Calculated properties

tetragonal TiZnIn₂ in P4/mmm, No. 123, substitutional Cu on the Zn site (CuZn), 1 in every 8 substituted | r2SCAN+SOC | DOS within ~0.4 eV of EF: 0.350 states/eV per atom
Mn5(SO3)2(SO4)(OH)4·2H2O in P21/m | r2SCAN+U | θCW: -52 K
franklinite (ZFO), (100) surface plane | r2SCAN+U (remark: may be polar) | surface energy σ: 1.53 J/m^2
tetragonal TiNbMoAl in P4mm, No. 99, (110) surface plane, 9.2 Å thick | r2SCAN+D3(BJ)-ATM+SOC | work function φ: 4.71 eV
cubic Tb₅Mg₂₄ in I4̄3m, No. 217 | r2SCAN meta-GGA (remark: metallic, and in good metals electrons carry most of the heat) | bulk/shear modulus ratio: 1.75 | longitudinal sound velocity vL: 4.76 km/s | transverse wave speed cT: 2.71 km/s | vm: 3.01 km/s | Debye temperature θD: 309 K | κph,min: 0.67 W/(m·K)
orthorhombic Sr₂Ni₃Ge₅ in Ibam, No. 72 | r2SCAN meta-GGA | interband part of Im ε(ω) at a photon energy of 0.5 eV: 80 | interband part of Im ε(ω) at a photon energy of 0.75 eV: 49 | interband part of Im ε(ω) at a photon energy of 1 eV: 34 | interband part of Im ε(ω) at a photon energy of 1.25 eV: 25 | interband part of Im ε(ω) at a photon energy of 1.5 eV: 19 | interband part of Im ε(ω) at a photon energy of 2 eV: 12
cubic Zr₆Ni₁₆Al₇ in Fm3̄m, No. 225 | r2SCAN meta-GGA | unscreened Drude plasma energy: 2.33 eV | lowest volume plasmon energy Ep: 16.13 eV | plasmonic figure of merit −ε′/ε″ at 633 nm: 0.22 | total solar absorptance of an opaque surface: 38 % | daylight transmittance of a 10 nm film: 22 % | mean interband ε″ (800–2500 nm): 48
SrCaFeGeO6 in F-43m | LDA+U | magnetization M: 0.43 μ_B/atom
TiCu2Al on SiGe(001) | r2SCAN with HSE06 band edges (remark: this method failed its lab check) | n-type Schottky barrier height: 0.33 eV | p-type Schottky barrier height: 0.70 eV
Ba2Ag6Zn3 in P-62m | r2SCAN meta-GGA | average volume per atom: 23.3 Å^3/atom
Hf₂N₂S(011̄1) [P3̄m1]/BeS(110) [F4̄3m] interface | r2SCAN+rVV10 | work of separation: 0.92 J/m^2 | shortest interfacial contact distance: 1.69 Å | interfacial dipole shift: -1.01 eV
rhombohedral Cu₃NbSe₃S in R3m, No. 160, holes | r2SCAN + SOC | thermopower S with 1e+18 carriers/cm³ at 900 K: 736 μV K⁻¹ | thermopower S with 1e+19 carriers/cm³ at 900 K: 538 μV K⁻¹ | thermopower S with 1e+20 carriers/cm³ at 900 K: 343 μV K⁻¹ | thermopower S with 1e+21 carriers/cm³ at 900 K: 165 μV K⁻¹
tetragonal In₂Ga₂Sn in P4/mbm, No. 127 | r2SCAN meta-GGA | average Bader volume of In: 24.7 Å^3 | average Bader volume of Ga: 20.5 Å^3 | average Bader volume of Sn: 27.9 Å^3
triclinic ordered Na₀.₅Li₁.₅ZnGeSe₄ in P1, No. 1 | r2SCAN meta-GGA | transverse sound velocity vt of the polycrystalline aggregate: 1.940 km/s | Debye temperature (elastic): 222.8 K
orthorhombic MgIrPtB in Amm2, No. 38 | r2SCAN meta-GGA | C11: 485 GPa | C12: 80.4 GPa | C13: 102 GPa | C22: 414 GPa | C23: 125 GPa | C33: 283 GPa
monoclinic SrZnNiO₃ in C2/m, No. 12 | r2SCAN+U | maximum local magnetic moment: 1.63 μ_B | spontaneous magnetization: 0.00 T | E(lowest non-FM order) − E(FM): -12 meV per magnetic atom
tetragonal La₂PtAg in P4/mmm, No. 123 | r2SCAN meta-GGA | ρ × λ (worst axis): 11.1 ×10⁻¹⁶ Ω m²
orthorhombic PaTcH₅ in Immm, No. 71 | r2SCAN meta-GGA | absolute value of the spin moment μS at the Pa site (SOC included): 0.25 μ_B
Pu3Br3Cl4 in I-43d | r2SCAN+U | magnetization M: 1.70 μ_B/atom
orthorhombic In₆GaBi₂ in Amm2, No. 38 | r2SCAN+rVV10 | interband part of Im ε(ω) at a photon energy of 0.5 eV: 155 | interband part of Im ε(ω) at a photon energy of 0.75 eV: 105 | interband part of Im ε(ω) at a photon energy of 1 eV: 76 | interband part of Im ε(ω) at a photon energy of 1.25 eV: 60 | interband part of Im ε(ω) at a photon energy of 1.5 eV: 52 | interband part of Im ε(ω) at a photon energy of 2 eV: 32
Li3B7O12 in P-1 | r2SCAN meta-GGA | average volume per atom: 9.4 Å^3/atom [experiment: volume 9.35 Å³/atom (diffraction)]
Ba3SnO in Imma | HSE06 hybrid DFT | calculated electronic band gap: 0.00 eV
orthorhombic TiSe₃ (titanium triselenide) in Cmcm, No. 63, -1.2% biaxial strain parallel to (010) | rev-vdW-DF2 | calculated electronic band gap: 0.00 eV
LuMg2SbO6 in R3 | a hybrid's calculation of manganese's light (HSE06 ΔSCF on r2SCAN+U's structure, scaled to measurement) | luminescence energy of divalent manganese: 1.837 eV